Simulation summary

[r2SCAN] SrLaPt2Ge4 (Amm2) (remark: metallic, and in good metals electrons carry most of the heat): Pugh's ratio B/G = 2.38, longitudinal wave velocity = 4.06 km s⁻¹, v_t = 2.11 km s⁻¹, average sound velocity = 2.36 km s⁻¹, Debye temperature (Θ_D) = 253 K, amorphous limit of the lattice thermal conductivity = 0.60 W m-1 K-1
[r2SCAN] glassy Ge35As28Se37 (at.%) (remark: a learned potential made the glass): static relative permittivity = 16.218
[r2SCAN] La3Ge2Si2 (C2/m, monoclinic): number of electrons in occupied 4p states per Ge atom = 2.9, occupied Ge 4p band centre relative to E_F = -2.17 eV, number of electrons in occupied 3p states per Si atom = 2.7, occupied Si 3p band centre relative to E_F = -3.55 eV
[r2SCAN] Ni6ScB4 (I-42m, tetragonal): ρ × λ (worst axis) = 36.1 ×10⁻¹⁶ Ω m²
[r2SCAN] ScAu (Pnma): E_form = -0.85 eV/atom; vs expt.: ScAu (Pm-3m): formation enthalpy = -152 kJ/mol
[r2SCAN with HSE06 band edges] gamma-BiB3O6 (P21/c), Be on B's site, site 4e at 0.32 0.66 0.79 (remark: further charges may be stable): E(−/0) - E_VBM = 1.09 eV, E_CBM - E(−/0) = 3.84 eV
[r2SCAN+U+rVV10] Sn2FeO2Cl2 (C2/m, monoclinic): Fe-site μ_spin magnitude (incl. SOC) = 3.37 μB
[r2SCAN+rVV10] cubic TmIn3(110)/tetragonal CaHBr(001) interface: smallest cross-interface atomic separation = 2.94 angstrom, interfacial dipole = 0.555 eV